{"formula": "Be12 C3 Ni2", "sg": "I4/mmm, no. 139", "xc": "r²SCAN", "modulus of rigidity (G) [GPa]": 173, "Young modulus [GPa]": 394}
{"formula": "Ca1 O2 Se1", "sg": "P3, no. 143", "xc": "optB86b-vdW", "calculated density [g cm⁻³]": 3.50, "decomposition energy (negative if stable) [meV/atom]": 213}
{"formula": "θ-Al2Cu", "case": "at 3 GPa", "xc": "GGA-PBEsol", "ΔV/V0 [%]": -2.582}
{"formula": "Br2 Ge1 Y2", "sg": "R-3m, no. 166", "xc": "r2SCAN+D4", "E_form [eV/atom]": -1.7}
{"formula": "Ca2MnTcO6", "sg": "C2/m", "xc": "r²SCAN", "highest magnetic moment on any atom [Bohr magnetons]": 2.41, "saturation magnetization [T]": 0.00, "lowest energy among non-FM spin configurations, referenced to FM [meV per magnetic atom]": -96}
{"formula": "O4 Pb1 Sr3", "sg": "Fmm2, no. 42", "case": "start: r²SCAN", "xc": "G0W0 from r2SCAN", "minimum direct G0W0 band gap (r2SCAN starting point) [eV]": 3.94, "minimum direct gap minus fundamental gap from G0W0 on top of r2SCAN [eV]": 0.01}
{"formula": "Cl6 Cs2 Ge1", "sg": "Fm-3m, no. 225", "xc": "GGA-PBEsol", "minimum optical phonon frequency ω_min at the Γ point (imaginary modes negative) [cm^-1]": 50.03, "directionally averaged lattice thermal conductivity κL at 300 K [W/(m·K)]": 0.526, "average κL at 300 K (isotopically pure) [W/(m·K)]": 0.530}
{"formula": "rock-salt ScS", "sg": "Fm-3m", "xc": "r²SCAN", "calculated density [g cm⁻³]": 3.62, "decomposition energy (negative if stable) [meV/atom]": 16, "cohesive energy Ec [eV/atom]": 5.60, "density of states at the Fermi level [per eV per atom]": 0.51, "experimental value": "density = 3.59 g/cm³ (pycnometry)"}
{"formula": "Hg3Ge3Si5O17", "sg": "C2", "xc": "r2SCAN with independent particles and HSE06's gap", "IPA optical dielectric constant": 3.52, "spread in the absorption edge across light polarizations [eV]": 0.29, "theoretical maximum solar cell efficiency for a film 500 nm thick [%]": 7.7, "abs. coeff. (589 nm) [per μm]": 0.00}
{"formula": "B1 Ga1 P2", "sg": "P3m1, no. 156", "xc": "LDA", "E_form [eV/atom]": -0.1}
{"formula": "Bi2 S3", "sg": "P63mc, no. 186", "case": "temperature: 300, bands: hse06, carriers: electrons, doping: 19", "xc": "AMSET (r2SCAN's bands fitted to HSE06's, with spin-orbit coupling)", "POP share of the total electron scattering rate at 300 K (pure crystal) [%]": 96, "n-type Seebeck coefficient S (10¹⁹ cm⁻³, 300 K, AMSET) [uV/K]": -170}
{"formula": "melilite Sr2CoGe2O7", "xc": "r2SCAN+U", "average volume per atom [Å3/atom]": 15, "experimental value": "volume = 14.81 Å³/atom (diffraction)"}
{"formula": "ScAl3C3", "sg": "P63/mmc", "xc": "r²SCAN", "calculated density [g cm⁻³]": 3.32, "cohesive energy Ec [eV/atom]": 5.87}
{"formula": "K1 Se3 Ta1", "sg": "P63mc, no. 186", "xc": "r2SCAN+rVV10", "magnetic moment [μ_B/atom]": 0.0}
{"formula": "Sc2InGaO6", "sg": "R3", "case": "+3% uniaxial strain along [1-100], other dimensions held", "xc": "GGA-PBEsol", "static εr": 20}
{"formula": "AuCrO2", "sg": "P63/mmc", "xc": "r2SCAN+U+rVV10", "highest magnetic moment on any atom [Bohr magnetons]": 2.46, "saturation magnetization [T]": 0.00, "lowest energy among non-FM spin configurations, referenced to FM [meV per magnetic atom]": -3.9}